r2SCAN gives triclinic CuPb2KF8 [P-1, #2] a m_e* of 6.40 mₑ. r2SCAN+U gives MgTi2O4 [P1] a mean Bader atomic volume of magnesium of 5.2 Å³, a mean Bader atomic volume of titanium of 8.2 Å³ and a mean Bader atomic volume of oxygen of 14.2 Å³. MACE-MPA-0 (machine-learned potential) predicts that tetragonal ScSrAs [P4/nmm, #129] (remark: without LO-TO splitting) has an ω_max(Γ) of 228 cm-1. r2SCAN+rVV10 gives trigonal ZrS2(0001) on top of cubic SrO(100) a work of separation (WoS) of 0.483 J/m2, a shortest interfacial contact distance of 3.19 Å and an interface dipole barrier of 1.65 eV. r2SCAN+rVV10 gives C10H22N4O10 [C2] a mean Bader atomic volume of carbon of 8.0 Å³, a mean Bader atomic volume of hydrogen of 2.8 Å³, a mean Bader atomic volume of oxygen of 17.3 Å³ and a mean Bader atomic volume of nitrogen of 16.6 Å³. r2SCAN shifted to the HSE06 gap predicts that orthorhombic niobyl phosphate (NbO(PO4)) [Pna21, #33] has an index of refraction along a at a wavelength of 589 nm of 1.92, a refractive index n_b at 589 nm of 1.94 and a refractive index at 589 nm for light polarized along c of 2.00. HSE06 gives monoclinic IrLa2SrO6 [P21/c, #14] a calculated electronic band gap of 1.62 eV. r2SCAN gives cubic Cd4Pd13La6 [Im-3m, #229] a principal EFG component V_zz at the La site of 4.84 ×10²¹ V/m², a lanthanum electric field gradient (EFG) asymmetry parameter of 0.00, a La quadrupolar coupling constant C_Q (absolute value) of 24.1 MHz, a highest La NQR frequency of 5.16 MHz, a principal EFG component V_zz at the Cd site of 14.9 ×10²¹ V/m² and a cadmium electric field gradient (EFG) asymmetry parameter of 0.00. r2SCAN predicts that rhombohedral Zn2Au4Hf [R-3m, #166] has a Zn quadrupolar coupling constant C_Q (absolute value) of 13.2 MHz and a highest Zn NQR frequency of 3.95 MHz. r2SCAN with spin–orbit coupling predicts that electrons in CaMg2CrN4 [Pmn21] has a thermopower S with 1e+18 carriers/cm³ at 600 K of -788 μV/K, a thermopower S with 1e+19 carriers/cm³ at 600 K of -590 μV/K, a thermopower S with 1e+20 carriers/cm³ at 600 K of -392 μV/K and a thermopower S with 1e+21 carriers/cm³ at 600 K of -195 μV/K. r2SCAN gives orthorhombic Cu2TeSeS2 [Cmc21, #36] a m_h* (∥ c) of 0.57 mₑ, a b-axis hole effective mass of 0.99 mₑ and a hole effective mass along the a axis of 1.8 mₑ. r2SCAN predicts that triclinic Co7MnAs23S [P1, #1] (remark: the magnetic order is undecided) has a largest atomic magnetic moment of 1.49 μB, a net magnetization of 0.02 T and an energy by which FM order is favored over the best competing order of 3 meV per magnetic atom. r2SCAN with HSE06 band edges gives a Cr substitutional on Ga in trigonal GaBiTeO6 [P312, #149] (remark: further charges may be stable) a no. of unpaired e⁻ (charge +2) of 1, a no. of unpaired e⁻ (charge +1) of 2, a no. of unpaired e⁻ (charge 0) of 3 and a no. of unpaired e⁻ (charge -2) of 3. r2SCAN gives trigonal PbNaKF6 [P-31c, #163] a m_h* (∥ c) of 32 mₑ. When Sb2Se3 (Pnma) is measured, the bulk modulus is 30 GPa (powder, pressure-volume equation of state). r2SCAN+rVV10 gives rhombohedral antimony triselenide [R-3m, #166] a bulk modulus K of 36 GPa. HSE06 with spin–orbit coupling gives electrons in Ba2LaSnS5 [Cmc21] a thermopower S with 1e+18 carriers/cm³ at 300 K of 4 μV/K, a thermopower S with 1e+19 carriers/cm³ at 300 K of 3 μV/K, a thermopower S with 1e+20 carriers/cm³ at 300 K of 2 μV/K and a thermopower S with 1e+21 carriers/cm³ at 300 K of 0 μV/K. r2SCAN+U and HSE06 predicts that NiGeTaO6 [P42nm] has a maximum longitudinal piezoelectric coefficient e_33* of 0.47 C/m2, a largest longitudinal piezoelectric charge coefficient of 1.9 pC/N, a maximum shear piezoelectric charge constant of 4.6 pC/N, a hydrostatic piezoelectric strain coefficient (magnitude) of 0.9 pC/N, a longitudinal piezoelectric g constant maximised over direction of 12.0 mV m/N and a maximum thickness-mode electromechanical coupling coefficient k_t² of 0.4 %. r2SCAN gives Zn2InGa6 [P4/mmm] a real dielectric function ε_1(633 nm) of -53 and an imaginary relative permittivity (2nk) at 633 nm of 24. r2SCAN+rVV10 gives monoclinic CrZn2Tl2Se4 [C2/m, #12] a formation energy from the elements of -0.63 eV per atom. r2SCAN predicts that Tl2AlF5 [Cmcm] has an Al–F nearest-neighbor distance of 1.79 Å and a Tl–F nearest-neighbor distance of 2.90 Å. r2SCAN with HSE06 band edges predicts that interstitial Ca in pseudowollastonite (CaSiO3) [C2/c] (remark: further charges may be stable) has a no. of unpaired e⁻ (charge +2) of 0.00 and a no. of unpaired e⁻ (charge +1) of 1. r2SCAN+U predicts that monoclinic CrAg3F7 [Cm, #8] has a plasma frequency of 0.23 eV, a square root of the mean-square Fermi velocity of 0.57 ×10⁵ m/s, a figure of merit ρ_0λ of 611 ×10⁻¹⁶ Ω m², a lowest free-carrier plasma energy of 0.19 eV, a largest principal value of ω_p of 0.27 eV and a resistivity–mean free path product along the best axis of 435 ×10⁻¹⁶ Ω m². HSE06+D3(BJ) predicts that La2I5Br [Amm2] has an average volume per atom of 35.8 Å^3/atom. r2SCAN with HSE06 band edges gives a Sc-on-Bi antisite defect in monoclinic ScBiSr2O6 [P21/c, #14] a (1−/2−) CTL above the VBM of 1.33 eV and a (1−/2−) CTL below the CBM of 2.38 eV.